DFT results

When Co<sub>2</sub>FeNiZr<sub>8</sub> in P422, tetragonal is calculated with HSE03, the electronic density of states near the Fermi level (within about 0.4 eV) is 0.820 states/eV per atom.
We ran DFT-HSE06 on Cl<sub>2</sub>FHSr<sub>2</sub> in P-4m2, tetragonal and found that its formation enthalpy is -2.53 eV atom⁻¹.
When HgPdBr4 in P21/c is calculated with r2SCAN+rVV10, the volume per atom is 27.7 Å³ per atom.
We ran r2SCAN+rVV10 on KLuPo<sub>2</sub> in R-3m, rhombohedral and found that its NN Lu–Po separation is 3.12 Å and its NN K–Po separation is 3.53 Å.
When BaBr<sub>6</sub>Mn in C2/c, monoclinic is calculated with DFT-HSE06, the size of the largest magnetic moment inside any manganese atomic sphere is 3.57 μB and the size of the largest magnetic moment inside any bromine atomic sphere is 0.10 μB.
We ran r2SCAN+rVV10 on CdF<sub>2</sub>I<sub>2</sub>Tl<sub>2</sub> in I4/mmm, tetragonal and found that its NN Cd–F separation is 2.33 Å, its NN Cd–I separation is 2.87 Å and its NN Tl–F separation is 2.98 Å.
We ran DFT-r2SCAN on Y5IrPd4 in P4/mmm and found that its density of states at the Fermi level with spin-orbit coupling is 0.55 per eV per atom.
We ran DFT-r2SCAN on AuGeNa in Imm2, orthorhombic and found that its absorption cross section per particle volume (C<sub>abs</sub>/V) for a small sphere immersed in water, 400 to 700 nm is 15 μm²/μm³ and its absorption cross section per particle volume (C<sub>abs</sub>/V) for a small sphere immersed in water, 700 to 1350 nm is 7.5 μm²/μm³.
When holes in YAsSe in Pnma is calculated with r2SCAN with spin–orbit coupling (remark: The undoped crystal's own electrons and holes change the coefficient by 10 μV/K or more up to 10¹⁹ per cm³ at 300 K, up to 10²⁰ at 600 K and up to 10²⁰ at 900 K, and the second set's often at heavier doping and lower temperature too. Those values, of which some even have their sign reversed, hang on the gap, and on giving electrons and holes the same relaxation time. r2SCAN usually makes a gap too narrow), the (S²σ/τ)_max at T = 300 K is 11 ×10¹⁰ W/(m K² s), the (S²σ/τ)_max at T = 600 K is 31 ×10¹⁰ W/(m K² s) and the (S²σ/τ)_max at T = 900 K is 49 ×10¹⁰ W/(m K² s).
We ran DFT-r2SCAN on the (001) face of CrRh<sub>2</sub>Se<sub>4</sub> in C2/m, monoclinic (top layer a half layer of Se, then a half layer of Cr, a half layer of Se and Rh) and found that its workfunction is 5.12 eV.
When wurtzite CdTe (uniaxial strain ε = -0.5% along [0001]) is calculated with DFT (LDA), the volume per atom is 32.9 Å³ per atom. In the lab, unstrained CdTe (F-43m) shows a volume of 34.01 Å³/atom (diffraction).
When SrSnP2O8 in C2/m is calculated with DFT-r2SCAN (remark: doubtful), the hole effective mass m<sub>h</sub>* harmonically averaged over directions is 2.069 m₀.